r2SCAN+U gives Ba3MgU2O9 (P-3m1, No. 164) an electric field gradient V_zz at Mg of 0.016 ×10²¹ V/m², an asymmetry parameter η of the Mg EFG tensor of 0.00, an abs(C_Q) for Mg of 0.078 MHz and a highest Mg NQR frequency of 0.024 MHz.
DFT-r2SCAN predicts that the neutral v_Tm defect in Tm2Pd2In (P4/mbm, No. 127) (Tm-rich) has an unrelaxed E_form of 3.53 eV and a net magnetic moment change without the 4f contribution of 0.0 μB.
r2SCAN+rVV10 gives AgTe3 (Im-3m) a reflectance at 450 nm of 49 %, a reflectance at 550 nm of 85 %, a reflectance at 633 nm of 89 % and a reflectance at 650 nm of 89 %.
r2SCAN with HSE06 band edges gives the Se_S defect in InS (Pnnm, No. 58) (in the growth that favours it most) a formation energy in the +2 charge state with the Fermi level at the valence band maximum of 0.09 eV and a formation energy in the 0 charge state with the Fermi level at the valence band maximum of 0.15 eV.
r2SCAN+rVV10 gives Ag2Te2Se (C2/m, No. 12) an electronic density of states N(E_F) with SO coupling of 0.47 per eV per atom.
r2SCAN with HSE06 band edges predicts that the v_O defect in MgScGaO4 (Imma, No. 74) (site 8h at 0 0.01 0.25) (remark: further charges may be stable) has a luminescence band width at 300 K for capture of a hole by the defect with charge +1 of 0.77 eV.
DFT-r2SCAN gives the MnAu2 (001) surface (I4/mmm, No. 139) (top layer Au, then Mn) a displacement of surface gold atoms away from the middle of the slab of 0.02 Å.
HSE06+SOC gives holes in ordered Hg0.75Zn0.25S (P-43m, No. 215) a thermoelectric power at 600 K and a carrier density of 1e+18 cm⁻³ of 687 μV/K, a thermoelectric power at 600 K and a carrier density of 1e+19 cm⁻³ of 489 μV/K, a thermoelectric power at 600 K and a carrier density of 1e+20 cm⁻³ of 293 μV/K and a thermoelectric power at 600 K and a carrier density of 1e+21 cm⁻³ of 118 μV/K.
DFT-r2SCAN predicts that CaH4P2O8 (P-1, No. 2) has an average Bader charge of Ca of 1.68 e, an average Bader charge of H of 0.66 e, an average Bader charge of P of 3.87 e and an average Bader charge of O of -1.51 e.
DFT-r2SCAN predicts that MgPtAl4 (Cmcm) has an absorption cross section per particle volume (C_abs/V) for a small sphere immersed in water, 400 to 700 nm of 11 μm²/μm³ and an absorption cross section per particle volume (C_abs/V) for a small sphere immersed in water, 700 to 1350 nm of 3.7 μm²/μm³.
DFT-HSE06 gives Mg6TlGaN (F-43m, No. 216) a compression modulus of 54 GPa.
DFT (LDA) predicts that a neutral S interstitial in TaW3S7Te (P3m1) (36-atom cell, from the pure elements) (remark: doubtful: it includes the strain energy of another functional's geometry) has an energy of formation of -0.62 eV.
r2SCAN+U+rVV10 shifted to the HSE06 gap gives K2Fe2Br7 (P-1) a refractive index (589 nm, 33° from c) of 1.88, an index of refraction at 589 nm along a principal axis tilted 51° from a of 1.90 and a n(589 nm) at 38° from the b axis of 1.92.
DFT-r2SCAN predicts that La4Cd3Tl (R-3m, No. 166) has an electronic density of states N(E_F) with SO coupling of 0.98 per eV per atom.
DFT-r2SCAN gives Cu3Sn (P63/mmc, No. 194) (+1% biaxial strain in the (0001) plane) a lowest Γ-point phonon frequency excluding acoustic modes (imaginary reported as negative) of 81.69 cm^-1.
DFT-r2SCAN gives Mg3InSn2 (Cmmm, No. 65) a calculated band-gap energy (incl. SOC) of 0.00 eV.
r2SCAN+rVV10 gives CsHgBr3 (P3121, No. 152) a volume per atom of 35.9 Å^3/atom. As measured, CsHgBr3 (P32) has a volume of 37.04 Å³/atom (296 K, diffraction).
LDA+U gives C20H8F2Mn2O8S2 (P-1, No. 2) (remark: doubtful) a m_e* of 7.11 m_e.
r2SCAN+rVV10 gives amorphous Ca40Al33Si27 oxide (remark: a learned potential made the glass; this method failed its lab check; its conductivities tend to be low) a κ at 300 K in the Allen-Feldman model of 0.974 W/(m K) and a thermal diffusivity coefficient at 300 K of 0.451 mm²/s.
DFT-PBEsol gives TaTiSi3C5 (Cm) (-2% uniaxial strain along [001]) a volume per atom of 11.5 Å^3/atom.
DFT-r2SCAN gives Pd2CuAu6 (C2/m) a color coordinate L* of 83, a CIELAB a* of 1, a CIELAB yellow-blue coordinate b* of 7 and a C* (CIELAB color) of 7.
DFT-r2SCAN predicts that C1b MgAgAs has a volume per atom of 20.0 Å^3/atom. When it is measured, the volume is 20.25 Å³/atom (diffraction).
AM05 predicts that CsCl-type CsI (Pm-3m) has an elastic constant C33 of 21.1 GPa, an elastic constant C44 of 4.2 GPa and an elastic constant C66 of 4.2 GPa. Experimentally, it has a C44 of 6.3 GPa (293 K).
DFT-HSE06 gives TiSi3C4 (P3m1, No. 156) a net magnetic moment μ of 0.00 μB per atom.